At the r²SCAN level, Ti4Ge2C3 [R-3m] shows a ρ_calc of 5.48 g/cc, a ΔE vs. competing phases of 42 meV per atom, a cohesion energy of 6.29 eV/atom and a N(EF) of 0.19 per eV per atom.

According to r2SCAN+D3(BJ)-ATM, Y2BiPS2 [P-4m2] has a volume of 22 Å3/atom.

At the r²SCAN level, LiGe2N3 [Cmc21] shows a 11 component of the elastic stiffness tensor in Voigt notation of 271 GPa, a 12 component of the elastic stiffness tensor in Voigt notation of 74.5 GPa, a 13 component of the elastic stiffness tensor in Voigt notation of 66.6 GPa, a 22 component of the elastic stiffness tensor in Voigt notation of 248 GPa, a 23 component of the elastic stiffness tensor in Voigt notation of 54.7 GPa and a 33 component of the elastic stiffness tensor in Voigt notation of 318 GPa.

At the r²SCAN level, Zr4NiAu [P4/mcc] shows an electronic density of states at the Fermi level N(EF) of 0.89 per eV per atom.

According to HSE06 + spin-orbit coupling, thorium tritelluride [P2_1/m] has an intrinsic electron or hole concentration at 600 K of 6.2e+16 cm⁻³ and an intrinsic electron or hole concentration at 900 K of 1.6e+18 cm⁻³.

According to HSE, the point defect W_Sn in SnO glass (atomic ratio Sn:O = 33.3:66.7) (site-averaged) (remark: this method missed its lab check; a learned potential made the glass) has an E_vert(+1→+2) referenced to the valence band maximum of 1.30 eV and an E_CBM − ε_vert(+1→+2) of 0.96 eV.

According to r²SCAN, Ca2Pd3Bi [R-3m] has an unscreened Drude plasma frequency ħω_p of 4.71 eV, a minimum unscreened plasma energy over polarizations of 3.85 eV, a lowest-energy plasmon of 9.49 eV, a negative of the ratio of the real to the imaginary part of the permittivity at 633 nm of 0.66, a solar absorptance of an opaque sample of 35 % and a daylight transmittance of a 10 nm film of 39 %.

According to HSE, the point defect Y_Ba (8-fold site) in Ba3Zn2Sn2 [C2/m] (1/12 substitution) (remark: doubtful: it includes the strain energy of another functional's geometry) has a substitutional energy of 0.2 eV.

According to HSE, rhombohedral antimony telluride [R-3m] (at the r2SCAN+rVV10 geometry) (remark: on the structure from r²SCAN+rVV10, of the electrons alone, at long wavelengths) has a RI of 5.82 and a double refraction of 1.53. As measured, it has a refractive index of 9 (trigonal).

At the r²SCAN level, TaHfMoRh [P4mm] (keeping the TaNbMoRh lattice) shows a mean NN distance of 2.743 angstrom and a mean distance between the hafnium site and the 14 closest atoms of 2.964 angstrom.

According to r2SCAN with HSE06 band edges, the point defect As_Ta in B-tantalum pentoxide (defect formation energy minimized over growth conditions) has an energy of formation for net charge 0 with the electron chemical potential at the VBM of 1.69 eV, an energy of formation for net charge -1 with the electron chemical potential at the VBM of 5.15 eV and an energy of formation for net charge -2 with the electron chemical potential at the VBM of 7.76 eV.

According to r2SCAN+U+rVV10, Cs3NaMnCl6 [R-3c] has a site-averaged Mn spin moment (incl. induced contributions) of 5 μB.

At the r²SCAN level, Heusler TiCo2Al [Fm-3m] shows an electronic density of states near the Fermi level (within about 0.4 eV) of 0.351 states/eV per atom and a largest atomic spin magnetic moment of 0.817 μB. In experiments on TiCo2Al (Fm-3m), the ordered moment is 0.35 μB (for Co).

At the r2SCAN + spin-orbit coupling level, Tl2Ba(CO3)2 [R-3m] shows a valence-band spin splitting of 0.00 meV, a k-linear spin-splitting coefficient of the valence band of 0.00 eV Å, a SOC-induced conduction-band spin splitting of 0.00 meV and a spin-splitting coefficient α for conduction electrons of 0.00 eV Å.

At the r²SCAN level, VMnP [Pnma] shows a 11 component of the elastic stiffness tensor in Voigt notation of 336 GPa, a 12 component of the elastic stiffness tensor in Voigt notation of 160 GPa, a 13 component of the elastic stiffness tensor in Voigt notation of 77.2 GPa, a 22 component of the elastic stiffness tensor in Voigt notation of 299 GPa, a 23 component of the elastic stiffness tensor in Voigt notation of 114 GPa and a 33 component of the elastic stiffness tensor in Voigt notation of 292 GPa.

At the r²SCAN level, CeMg4N4 [C2/m] shows a calculated smallest direct band-gap energy Eg,dir of 1.85 eV.